Crystal, Symmetry, Case, Functional, Remark, Result, experiment
GaSbTe3, P21/m, -, r2SCAN+rVV10, -, average Bader volume of Ga 18.4 Å3; average Bader volume of Sb 26.1 Å3; average Bader volume of Te 40.6 Å3, -
Ga5AsSb4, I-4, -, LAK, -, formation enthalpy -0.3 eV atom⁻¹, -
AlTi4N3 MAX phase, -, -, "PET-OMat, Reuss's bound at 300 K, on a structure that the potential relaxed and DFT didn't", -, compression modulus 182 GPa, "bulk modulus = 216 GPa (powder, synchrotron X-ray diffraction in a diamond anvil cell to 55 GPa)"
PtZn3, P4/mmm, -, PET-OMat-S (machine-learned potential), -, compression modulus 94 GPa, -
La2Au2Zn, P4/mbm, -, r²SCAN, -, reflectivity at 450 nm 37 %; reflectivity at 550 nm 51 %; reflectivity at 633 nm 61 %; reflectivity at 650 nm 62 %, -
LaV0.25Fe0.75O3, Pnma, substitutionally disordered alloy, r2SCAN+U, -, ΔE_mix 3.3 meV atom⁻¹; regular solution parameter Ω 0.087 eV per shared site; net spin moment ms 0.00 Bohr magnetons per atom; D_calc 6.57 g/cm^3; volume expansion relative to Vegard's rule 0.1 %, -
NdMg2(111)/TiSi2(001) [Fddd], -, -, r2SCAN+rVV10, -, ideal work of separation 2.62 J/m²; shortest interatomic distance across the interface 2.72 Å; work function difference (NdMg2 minus TiSi2) -0.34 eV, -
KAg2RhF6, R-3, -, r²SCAN, -, volume per atom 16 Å^3/atom, -
ZnAl2Se2S2, Pm, -, HSE, -, theoretical band gap 3.0 eV, -
Lu2AlSi2, Immm, -, r²SCAN, -, absorption cross section per unit volume of a small sphere in water from 400 to 700 nm 12 μm²/μm³; absorption cross section per unit volume of a small sphere in water from 700 to 1350 nm 5.0 μm²/μm³, -
InSb3P2As2, Cm, on the lattice of InGa3P2As2, r²SCAN, -, lowest zone-center optical phonon frequency (negative if imaginary) 30.68 cm-1, -
Co5Ni, P-62m, -, r²SCAN, -, modulus of rigidity 88.2 GPa; elastic modulus 234 GPa; lateral contraction ratio ν 0.33; D_calc 9.23 g/cm^3; hydrostatic bulk modulus 229 GPa; A^U 0.55, -
double perovskite MgLa2GeO6, -, -, HSE, -, conduction-band effective mass 1.37 m₀, -
C2H8N8O6Sr, C2/c, -, r2SCAN+rVV10, -, m*_DOS (electrons) 17 m₀; NC (300 K) 1.7e+21 cm^-3; energy separation to the next conduction band 0.00 eV; hole mass 11 m₀; hole density-of-states effective mass 7.2 m₀; Nv at room temperature 4.9e+20 cm^-3, -
clinopyroxene zinc metasilicate, C2/c, free holes, HSE06 + SOC, -, largest ratio of power factor to scattering time at room temperature 14 ×10¹⁰ W/(m K² s); largest ratio of power factor to scattering time at 600 K 20 ×10¹⁰ W/(m K² s); largest ratio of power factor to scattering time at 900 K 21 ×10¹⁰ W/(m K² s), -
Li3NbO4, I-43m, "Cl on O's site, site 24g at 0.12 0.12 0.64, in the growth that favours it most", r2SCAN with HSE06 band edges, -, defect formation energy of the 0 charge state for EF at the valence band edge 2.70 eV; defect formation energy of the -1 charge state for EF at the valence band edge 7.45 eV, -
Sb2O3 (antimony(III) oxide), P212121, -, "diffusion Monte Carlo on cohesion (with LDA's fixed nodes, against r2SCAN)", -, ΔE_coh (DMC − DFT) 0.01 eV atom⁻¹, -
Hf2PtS4Se2, P3m1, -, PET-OMat-S+D3(BJ) (machine-learned potential), -, lowest zone-center optical phonon frequency (negative if imaginary) 23.78 cm-1, -
Rh6Sn5B2, P-62m, -, HSE06 + SOC, -, "thermopower S (undoped, a direction, 300 K) 0 μV K⁻¹; thermopower S (undoped, a direction, 600 K) -2 μV K⁻¹; thermopower S (undoped, a direction, 900 K) -7 μV K⁻¹; Seebeck coefficient Sc of the undoped material at room temperature 12 μV K⁻¹; Seebeck coefficient Sc of the undoped material at 600 K 19 μV K⁻¹; Seebeck coefficient Sc of the undoped material at 900 K 22 μV K⁻¹", -
CaAg2Ge2, Fmmm, -, optB88-vdW, -, theoretical band gap 0.0 eV, -
RbLaW2O8 (rubidium lanthanum tungstate), C2/m, free holes, HSE06 + SOC, "The holes are so heavy that they may hop rather than move in bands, which the calculation assumes", thermoelectric power at room temperature and a carrier density of 1e+18 cm⁻³ 698 μV K⁻¹; thermoelectric power at room temperature and a carrier density of 1e+19 cm⁻³ 500 μV K⁻¹; thermoelectric power at room temperature and a carrier density of 1e+20 cm⁻³ 302 μV K⁻¹; thermoelectric power at room temperature and a carrier density of 1e+21 cm⁻³ 105 μV K⁻¹, -
VPt2 on GaN(0001), -, -, r2SCAN with HSE06 band edges, this method failed its lab check, Ec − EF at the interface 1.36 eV; EF − Ev at the interface 1.79 eV, -
Cs2LiPO4, Cmc21, -, r²SCAN, -, upper limit of the phonon spectrum 1065 cm-1; highest long-wavelength LO phonon frequency ωLO 1065 cm-1; ⟨ωph⟩ 377 cm-1; Debye temperature from the mean phonon frequency 723 K; largest phonon DOS gap 315 cm-1; zero-point vibrational energy 70.1 meV atom⁻¹, -
Ca2LaRuO6, Pc, -, r²SCAN, -, D_calc 5.23 g/cm^3; energy relative to the most stable decomposition products -20 meV atom⁻¹; cohesive energy Ec 5.86 eV atom⁻¹, -
Sr2MgI6, C2/m, -, r2SCAN+rVV10, -, energy above the hull (EAH) 38 meV atom⁻¹; cohesive energy Ec 3.27 eV atom⁻¹; D_calc 4.23 g/cm^3; DFT+SOC formation energy -1.648 eV atom⁻¹, -
Li5NiSi2O8, C2, -, r2SCAN+U, -, site-resolved magnetic moment (Ni) 1.95 Bohr magnetons, -
La3Sc2Ge3, P63/mcm, -, r²SCAN, -, net magnetic moment μ 0.3 Bohr magnetons per atom, -
TiPt6Sn, P4/mmm, "Pb_Sn center, site fraction 1/4", TM, doubtful: it includes the strain energy of another functional's geometry, substitution energy 1.4 eV, -
CsRbGa3, I4/mmm, -, HSE, -, theoretical band gap 0.2 eV, -
Sc5Ge4, Pnma, (101) surface, r²SCAN, -, electron work function 4.1 eV, -
C (carbon), Fd-3m, P_C–S_C, r²SCAN, -, metastable (0/+) defect level above the top of the valence band 3.19 eV; metastable (−/0) defect level above the top of the valence band 3.42 eV, -
CsCoHfS3, P21/m, -, HSE, -, theoretical minimum direct energy gap 1.35 eV; theoretical Eg (with SOC) 1.23 eV, -